DFT results

Sr2AlO3F (P4/nmm) | HSE06 hybrid DFT | theoretical VBM–CBM gap 5.1 eV
CoMnWO6 (P-31c) | r²SCAN+U | E_f -1.9 eV per atom
Y2Au3Si (Pmm2) | HSE06 hybrid DFT (remark: doubtful: it includes the strain energy of another functional's geometry) | E_f -0.9 eV per atom
RbLi3(NO3)4 (R32) | r2SCAN meta-GGA | occupation n_4p per Rb atom 6.0 | occupied Rb 4p band center relative to the valence band maximum -8.58 eV | occupation n_2p per N atom 1.8 | occupied N 2p band center relative to the valence band maximum -8.01 eV | occupation n_2p per O atom 4.5 | occupied O 2p band center relative to the valence band maximum -3.38 eV
tetragonal trirutile CrTa2O6, (100) slab, top layer 3 O, then CrTa2, from the bulk band edges | r2SCAN meta-GGA | surface electron affinity χ 4.7 eV
NiS2 (R-3m) | r²SCAN+D3(BJ) (remark: doubtful: it relaxed to a cell whose proportions differ from the given one's by over 8%) | theoretical VBM–CBM gap 0.0 eV [experiment: NiS2 (cubic pyrite, Pa-3): band gap = 0.3 eV (300 K, optical studies)]
Zn2Sn2SbAs3 (C2), (001) slab, top layer half a layer of Sb, then Zn, from the bulk band edges | HSE06 hybrid DFT | surface ionization energy 4.5 eV
AlGeS3 (R-3) | HSE06 hybrid DFT | theoretical min. direct gap 3.10 eV
Sc2IrGa2 (P4/mbm) | r2SCAN meta-GGA | ρλ along the worst axis 42.2 ×10⁻¹⁶ Ω m²
tetragonal InGaSb2(100) [zincblende (110)] on an orthorhombic GeS(001) substrate | r²SCAN+rVV10 with HSE06 band edges | Ev(film) - Ev(substrate) 0.65 eV | Ec(film) - Ec(substrate) -0.93 eV
CdP4 (P21/c), temperature: 300, mass of: Cd, mass: 31.0 | Boltzmann equation in r²SCAN+rVV10, with Cd's mass set to 31 | r2SCAN Boltzmann-transport lattice thermal conductivity κ_lat at 300 K, averaged over x, y and z, with the mass of one element artificially changed 1.83 W/mK | largest eigenvalue of κ_lat (r2SCAN, phonon BTE, T = 300 K, one element's mass altered) 2.08 W/mK | minimum over directions of the lattice thermal conductivity κl at 300 K from r2SCAN Boltzmann transport with mass substitution on one element 1.54 W/mK | lattice thermal conductivity anisotropy κ_max/κ_min at 300 K with one element's mass changed (BTE, r2SCAN) 1.36 | isotopically pure average lattice thermal conductivity at 300 K (r2SCAN, BTE, one element's mass changed) 1.83 W/mK | average frequency-normalised phonon broadening at 300 K from Boltzmann transport in r2SCAN with a modified mass for one element 5.70 %
Y3ScRu4 (P4/mmm) | r2SCAN meta-GGA (remark: metallic, and in good metals electrons carry most of the heat) | B/G ratio 2.48 | longitudinal speed of sound 4.91 km s⁻¹ | vt 2.51 km s⁻¹ | average sound velocity 2.82 km s⁻¹ | Debye temperature θD 316 K | minimum phonon thermal conductivity 0.79 W/mK
ScPSe2S2 (P-1), (011) slab, top layer Se, then S, P and Sc, from the bulk band edges | r²SCAN+rVV10 | surface electron affinity χ 4.9 eV
HfCo4B4 (P42/n) | r2SCAN meta-GGA | magnetic moment 0.0 μB per atom
TaAu (Pmmn) | MACE-MPA-0 (machine-learned potential) (remark: doubtful: it relaxed to a cell whose proportions differ from the given one's by over 8%) | E_f -0.1 eV per atom
LiNb3O8 (Cmcm), V_{Li}, in the growth regime where the defect forms most readily | r²SCAN with HSE06 band edges | formation energy with the Fermi level at midgap 1.56 eV
KGeON (Pca21) | r2SCAN meta-GGA (remark: without LO-TO splitting) | highest-frequency Γ mode without LO–TO splitting 846 cm⁻¹
Ca2RhO4 (I41/acd) | r2SCAN meta-GGA | volume magnetization μ0M 0.13 T | spin polarization P at the Fermi energy -100 %
MgPb3S2Se2 (Pmm2), neutral Pb vacancy (site 1 of 3), 32-atom cell | MS-B86bl | theoretical largest eigenvalue gap in the neighborhood of the Fermi level 0.535 eV | theoretical HOMO-LUMO energy gap ΔEHL 0.000 eV
Y3InN (Pm-3m), biaxially strained by +2.25% in the (001) plane | BEEF-vdW | volume 23 Å³ per atom
Ba3Cu2O4F2 (I4/mmm), 300 K | r2SCAN meta-GGA | median phonon group velocity (heat-carrying modes, κ_max direction) 1.9 km s⁻¹ | median phonon lifetime (heat-carrying modes, κ_max direction) 3.7 ps
ZrTi2Ni2Pd2As4 (Pm) | r2SCAN meta-GGA | Zr-4d N(EF) per eV per Zr atom 0.18 | Ti-3d N(EF) per eV per Ti atom 0.29 | Ni-3d N(EF) per eV per Ni atom 0.14 | Pd-4d N(EF) per eV per Pd atom 0.060 | As-4s N(EF) per eV per As atom 0.003 | As-4p N(EF) per eV per As atom 0.060
wurtzite AlN (P63mc), Y on Al's site next to interstitial N | HSE06 hybrid DFT | pairing energy for p-type limit, EF = Ev (positive = bound) 0.20 eV | pairing energy for EF = Ev + Eg/2 (positive = bound) 0.55 eV | pairing energy for n-type limit, EF = Ec (positive = bound) 0.92 eV | pairing energy for neutral defects (positive = bound) 0.45 eV
PbGa2O5 (Cmcm) | r2SCAN meta-GGA | bulk modulus 154 GPa
TlCuSe4 (Pna21) | DD-r²SCANH with spin-orbit coupling | theoretical VBM–CBM gap 1.5 eV
RbYO2 (R-3m), Y_{Rb} | r²SCAN with HSE06 band edges (remark: further charges may be stable) | trap level Et − Ev (+2/+1) 4.24 eV | trap depth Ec − Et (+2/+1) 0.92 eV
BiO(IO3) (Pca21) | PBE+D3 | theoretical VBM–CBM gap 2.3 eV [experiment: optical gap = 3.2 eV (powder, indirect, hydrothermal 24 h, 30 nm crystallites, diffuse reflectance Tauc plot)]
Ga4NPAs2 (I-42m) | r2SCAN meta-GGA | lattice constant a 5.328 Å | lattice parameter c 10.56 Å | calculated density 5.248 g/cm3 | mean NN distance 2.162 Å | minimum nearest-neighbour distance 2.012 Å
Sc8C3ON3 (R-3m) | r2SCAN meta-GGA | free-carrier plasma frequency 2.60 eV | Fermi-surface rms average of vF 2.70 ×10⁵ m/s | product of resistivity and mean free path 23.8 ×10⁻¹⁶ Ω m² | lowest plasma frequency ωp 2.24 eV | maximum plasma energy ħω_p 2.76 eV | resistivity × MFP along the best axis 22.3 ×10⁻¹⁶ Ω m²
Gd(SO4)Cl (P21/c), 300 K | r2SCAN meta-GGA | intragranular κ_lat along the a axis (grain size 100 nm) 0.91 W/mK | phonon thermal conductivity in the c direction inside one 100 nm grain 1.0 W/mK
Re3Si (Pm-3n) | PET-OMat-S (machine-learned potential) (remark: without LO-TO splitting) | highest-frequency Γ mode without LO–TO splitting 264 cm⁻¹
Na2Sr3US6 (C2/m) | HSE06 hybrid DFT | theoretical VBM–CBM gap 2.8 eV